Simulation summary

We ran r²SCAN+U on BiO6SbV (space group C2/c, No. 15) and found that its G is 65.5 GPa, its Young's modulus is 171 GPa, its transverse contraction ratio is 0.31, its density is 6.83 g cm⁻³, its B is 141 GPa and its elastic anisotropy index Aᵁ is 0.83.

When Mo2Te3Se (space group Pm) is calculated with r²SCAN+rVV10, the shortest Mo–Se bond length is 2.50 Å and the shortest Mo–Te bond length is 2.68 Å.

When Au2Nb (space group P6/mmm, No. 191) is calculated with RPBE, the atomic volume is 18 Å³ per atom. In experiments on it, the volume is 16.69 Å³/atom (diffraction).

We ran r²SCAN+rVV10 on the cubic TaC(100)/tetragonal MgF2(110) interface (remark: this method failed a lab check: work of separation) and found that its ideal work of separation is 0.84 J/m^2.

When interstitial oxygen in Ga4MgO7 (space group C2/c, No. 15) is calculated with r²SCAN with HSE06 band edges, the ε(2+/+) − Ev is 0.51 eV, the Ec − ε(2+/+) is 4.00 eV, the ε(+/0) − Ev is 1.56 eV, the Ec − ε(+/0) is 2.95 eV, the ε(0/-) − Ev is 2.52 eV and the Ec − ε(0/-) is 1.98 eV.

When Ca2O2Ru3Zr4 (space group I4/mmm, No. 139) is calculated with r2SCAN, the net spin moment is 0.0 Bohr magnetons per atom.

When K2Pd3Se4 (space group Fddd) is calculated with r²SCAN+rVV10, the G is 10 GPa and the Young's modulus is 28 GPa.

We ran r2SCAN on GeO6PdTe (space group P-31c, No. 163) and found that its dE_g/dP is 0.3 meV/GPa, its calculated ∂Eg/∂(ln V) is -0.04 eV, its calculated aV (lowest direct gap) is -0.11 eV, its logarithmic derivative of the magnetic moment with respect to volume is 0.01 and its B is 140 GPa.

We ran Boltzmann equation in PET-MAD, on a structure that the potential relaxed and DFT didn't on LiO8V3 (space group P21/m, No. 11) (temperature: 300) and found that its avg. phonon linewidth/frequency (300 K, BTE, ML potential) is 23.07 %.

We ran r2SCAN on FeNbZr (space group Amm2, No. 38) and found that its elastic modulus c11 is 193 GPa, its elastic modulus c12 is 96.3 GPa, its elastic modulus c13 is 102 GPa, its elastic modulus c22 is 202 GPa, its elastic modulus c23 is 105 GPa and its elastic modulus c33 is 178 GPa.

When In4S6Sc (space group C2/m, No. 12) is calculated with PBEsol, the bulk modulus B is 52 GPa.

We ran r²SCAN+rVV10 on La-terminated X1 oxyorthosilicate-structured La2SiO5(010) covered by Pt(001) (remark: this method failed a lab check: a work of adhesion's change between two substrates) and found that its ideal work of separation is 1.22 J/m^2, its work of adhesion (limited to the metal's work of cohesion) is 1.22 J/m^2 and its equilibrium wetting angle θeq is 121 °.

When Re3Si (space group Pm-3n, No. 223) is calculated with PET-OMat-S (machine-learned potential), the lowest ω_opt(Γ) (< 0 if imaginary) is -55.27 cm⁻¹.

When amorphous Ge8Sb22S70 (at.%) is calculated with r²SCAN+rVV10 (remark: a learned potential made the glass), the density is 3.31 g cm⁻³.

We ran HSE06 on lithium substituting for zinc adjacent to nitrogen substituting for oxygen in B4 OZn (remark: the host may rearrange around Li_Zn–N_O(+2); Li_Zn probably holds its hole too weakly here; the host may rearrange around N_O(+3)) and found that its binding energy (Li_{Zn}⁻ + N_{O}³⁺ -> (Li_{Zn}–N_{O})²⁺, isolated defects minus complex) is 2.25 eV.

We ran r2SCAN on Al3MgPt (space group P21/m, No. 11) and found that its R(450 nm) is 65 %, its R(550 nm) is 63 %, its R(633 nm) is 66 % and its R(650 nm) is 67 %.

When Al3Pt4SiY2 (space group P-4m2, No. 115) is calculated with r2SCAN (remark: metallic, and in good metals electrons carry most of the heat), the ratio of bulk modulus to shear modulus is 2.87, the longitudinal sound velocity is 4.68 km/s, the transverse sound velocity is 2.28 km/s, the mean sound speed is 2.57 km/s, the TD is 292 K and the κph,min is 0.75 W/(m K).

When the HLaN2Si(001) surface (space group Pca21, No. 29) is calculated with PBEsol (remark: may be polar), the E_surf is 1.5 J/m^2.

We ran r2SCAN on ZrMn5P3 (space group P21/m) and found that its shortest Mn–P bond length is 2.29 Å and its shortest Zr–P bond length is 2.74 Å.

We ran r²SCAN+rVV10 on As3Sr (space group C2/m, No. 12) and found that its average on-site IFC (Sr) is 67 N/m and its average on-site IFC (As) is 127 N/m.

When Pd4Pt5Sc4 (space group I4/m, No. 87) is calculated with r2SCAN, the Fermi-level DOS projected onto Sc 3d orbitals (per eV per Sc atom) is 0.39, the Fermi-level DOS projected onto Pd 4d orbitals (per eV per Pd atom) is 0.24 and the Fermi-level DOS projected onto Pt 5d orbitals (per eV per Pt atom) is 0.14.

When C14H11ClF3N (space group P-1, No. 2) is calculated with r²SCAN+rVV10, the average partial charge on carbon by Bader partitioning is 0.19 e, the average partial charge on hydrogen by Bader partitioning is 0.14 e, the average partial charge on nitrogen by Bader partitioning is -1.36 e, the average partial charge on chlorine by Bader partitioning is -0.79 e and the average partial charge on fluorine by Bader partitioning is -0.68 e.

We ran r2SCAN on Zr3Cr8Al (space group P1) and found that its Fermi-level DOS projected onto Zr 4d orbitals (per eV per Zr atom) is 0.77, its Fermi-level DOS projected onto Cr 3d orbitals (per eV per Cr atom) is 0.56 and its Fermi-level DOS projected onto Al 3p orbitals (per eV per Al atom) is 0.27.

When B19 PtTi (space group Pmma, No. 51) (+2% (001) biaxial strain, out-of-plane dimension fixed) is calculated with EAM (force field), the lowest ω_opt(Γ) (< 0 if imaginary) is 41.58 cm⁻¹.